Measured properties

Task: give the experimental result for C10H10Cl10Cu3N2 (P-1, 35 atoms per cell, 150 K, diffraction).
Answer: cell volume 521.5 Å³, or 14.90 Å³ per atom

Q: What cell volume has been measured for NaF (Fm-3m, 8 atoms per cell, 341 K, diffraction)?
A: 99.9 Å³, or 12.49 Å³ per atom.